Simulation summary

## rhombohedral Ba2CdTeO6 (space group #148)
HSE results
calculated E_g: 2.92 eV
experiment: Ba2CdTeO6 (I4/m): band gap = 3.3 eV (powder, diffuse reflectance)

## BaSn4 (space group I4/mmm), 119Sn Mössbauer spectrum
r²SCAN results
mean isomer shift δ with respect to CaSnO3 or SnO2: 2.33 mm/s

## rhombohedral nickel rhodium oxide (NiRhO2) (space group #166)
r²SCAN+U results
unscreened free-electron (Drude) plasma energy: 5.42 eV
smallest principal Drude plasma energy ħω_p: 2.83 eV
lowest volume plasmon energy E_p: 22.13 eV
plasmonic quality factor −ε_1/ε_2 at 633 nm: 1.0
solar absorptance of an opaque sample: 34 %
luminous transmittance T_lum for a 10 nm thin film: 54 %

## rhombohedral scandium iron vanadium oxide (Sc2FeVO6) (space group #146)
r²SCAN results
mean atomic volume: 10.9 Å3/atom

## orthorhombic lanthanum indium oxide (La3InO6) (space group #36), temperature: 300 K
r²SCAN results
a-axis phonon thermal conductivity κ_ph: 3.0 W m-1 K-1
κ_L along b: 2.6 W m-1 K-1
κ_lat (c axis): 3.9 W m-1 K-1

## monoclinic Sr4AsPClBr (space group #10)
LDA results
bulk modulus B: 38 GPa

## perovskite KMgF3 (space group #221)
HSE results
E_f: -3.42 eV/atom

## hexagonal YSi2, single rhodium impurity atom
r²SCAN results
remark: it replaces Si
enthalpy of dissolution per solute atom at saturation: -0.97 eV
solute-induced volume change: -2.3 Å³ per solute atom
strongest impurity–vacancy binding energy (vacancy on a neighbouring site): -0.28 eV